Simulation summary

HSE06 predicts that ordered Cs0.25Rb0.5Na0.25F (Imm2) (remark: without LO-TO splitting) has a top zone-centre optical mode of 305 cm-1. MACE-MPA-0 (machine-learned potential) predicts that Zr2VMnGe2 (P-4m2) (remark: without LO-TO splitting) has a top zone-centre optical mode of 267 cm-1. PET-OMat-S (machine-learned potential) predicts that AuNiS2 (P2/c) (remark: without LO-TO splitting) has a top zone-centre optical mode of 365 cm-1. r²SCAN gives LuScN2 (C2/m) (remark: without LO-TO splitting) a top zone-centre optical mode of 655 cm-1. LDA predicts that MnCo3 (Pm-3m) (remark: without LO-TO splitting) has a top zone-centre optical mode of 291 cm-1. PET-MAD-S 1.6+D3(BJ) (machine-learned potential) gives wurtzite CdTe (P63mc) (remark: without LO-TO splitting) a top zone-centre optical mode of 147 cm-1. Measurements on CdTe (F-43m) find a highest zone-centre phonon of 141 cm⁻¹ (Raman scattering). PBEsol predicts that Zn2Cu (P4/nmm) (lattice fixed to that of Ag2Cu) (remark: without LO-TO splitting) has a top zone-centre optical mode of 177 cm-1. r²SCAN predicts that Ta2MoO8 (Cmm2) (remark: without LO-TO splitting) has a top zone-centre optical mode of 969 cm-1. PBEsol gives CuInSe2 (P-4m2) (remark: without LO-TO splitting) a top zone-centre optical mode of 207 cm-1. In experiments on CuInSe2 (I-42d), the highest zone-centre phonon is 212 cm⁻¹ (unpolarised far-infrared reflectivity). PBEsol gives Y2RhSi (Amm2) (remark: without LO-TO splitting) a top zone-centre optical mode of 314 cm-1. PBEsol predicts that PtNi5 (P-6m2) (on the lattice of CoNi5) (remark: without LO-TO splitting) has a top zone-centre optical mode of 352 cm-1. HSE06 gives CaB2O4 (Pbcn) (remark: without LO-TO splitting) a top zone-centre optical mode of 1623 cm-1. HSE06 gives CsSnFBr2 (P2_1/m) (under 1.5 GPa) (remark: without LO-TO splitting) a top zone-centre optical mode of 448 cm-1. HSE06 predicts that Cd2OTe (P3m1) (under 1 GPa) (remark: without LO-TO splitting) has a top zone-centre optical mode of 428 cm-1. PBEsol predicts that CaHe2TiF6 (Fm-3m) (remark: without LO-TO splitting) has a top zone-centre optical mode of 641 cm-1. PBEsol predicts that SrAg4 (I4/mmm) (remark: without LO-TO splitting) has a top zone-centre optical mode of 179 cm-1.